First-principles data

formula, space group, case, observed, theory, remark, result
Cu3SbTe4, I-42m, -, -, MACE-MPA-0 (machine-learned potential), -, Hill-averaged shear modulus GH 12.31 GPa; Young's modulus E in the Hill approximation 33.79 GPa; second-order elastic constant C11 55.23 GPa; second-order elastic constant C12 38.43 GPa; second-order elastic constant C13 38.61 GPa; second-order elastic constant C33 55.61 GPa
gallium monoselenide (GaSe), -, "2D sheet, 2L, θ = 180°, Se atop Se", -, rev-vdW-DF2, -, adhesion energy between the two layers 0.152 J/m^2
InAl3P2As2, Amm2, "neutral As vacancy (next to 2 Al and 2 In), 32-atom cell", -, rVV10, "doubtful: the moment doesn't fit the electron count, so bands are partly filled on this k-mesh", calculated largest eigenvalue gap in the neighborhood of the Fermi level 0.736 eV; calculated HOMO-LUMO gap 0.000 eV
HfSnGe2O8, C2/m, "neutral O vacancy (next to 2 Ge and 1 Sn), 36-atom cell, from the pure elements", -, r2SCAN, -, formation energy E_f 4.17 eV
MgTi2Pt4Zn, R-3m, -, -, r2SCAN, -, density of states at the Fermi energy 0.63 per eV per atom
KGaC2O6, R-3, -, -, HSE06, -, calculated band gap Eg 5.91 eV
LuNi, Pnma, -, "formation enthalpy = -95 kJ/mol, or -0.49 eV per atom (by high-temperature direct synthesis calorimetry)", BEEF-vdW, -, formation enthalpy -0.50 eV per atom
niobium triselenide (NbSe3), P21/m, -, "Young's modulus = 250 GPa (298 K, along chain axis, vibrating reed)", r²SCAN+rVV10, -, rigidity modulus μ of the isotropic aggregate 27.1 GPa; polycrystalline Young's modulus E 67.7 GPa; isotropic Poisson ratio ν 0.251; second-order elastic constant C11 56.7 GPa; second-order elastic constant C12 18.6 GPa; second-order elastic constant C13 25.8 GPa
InGaPSb, P2221, under biaxial strain of +1% in the (001) plane, -, PBEsol0, "doubtful: the run may have ended in a false, metastable or unconverged electronic or spin state", calculated min. direct gap 0.455 eV
SrPbAs, Cmcm, -, -, PET-OMat-S (machine-learned potential), -, volume per atom 30.6 Å3/atom
CdZnTe2(001) (P-4m2) [zincblende (100)] covered by Cu2HgSiTe4(001) (I-42m), -, -, -, r²SCAN+rVV10, -, work of separation (WoS) 0.81 J/m^2; shortest distance across the interface 2.57 angstrom; interface dipole -0.53 eV
Cd2Hg2ZnS5, I-4m2, "(001) in-plane biaxial strain of -1.5%, no out-of-plane cell relaxation", -, r2SCAN, -, energy difference ΔE with respect to the unstrained lattice 4.601 meV/atom; average in-plane stress (tensile positive) -2.093 GPa
AgAl3As2Se2, Fmm2, -, -, r2SCAN, -, elastic shear modulus 30 GPa; Young modulus 78.4 GPa
bilayer with GaS on top of SnS2, -, -, -, r²SCAN+rVV10 with HSE06 band edges, -, conduction band offset (top layer relative to the bottom layer) 1.41 eV
CaMgGe, Pnma, -, -, HSE06, -, calculated band gap Eg 0.30 eV
H2V2O5, C2/m, "(001) in-plane biaxial strain of +2.4%, no out-of-plane cell relaxation", -, r2SCAN, -, average nearest-neighbor distance ⟨dNN⟩ 1.404 angstrom; distance from oxygen to the closest atom in its first coordination shell 1.003 angstrom; longest center-to-vertex distance in the O coordination polyhedron 1.792 angstrom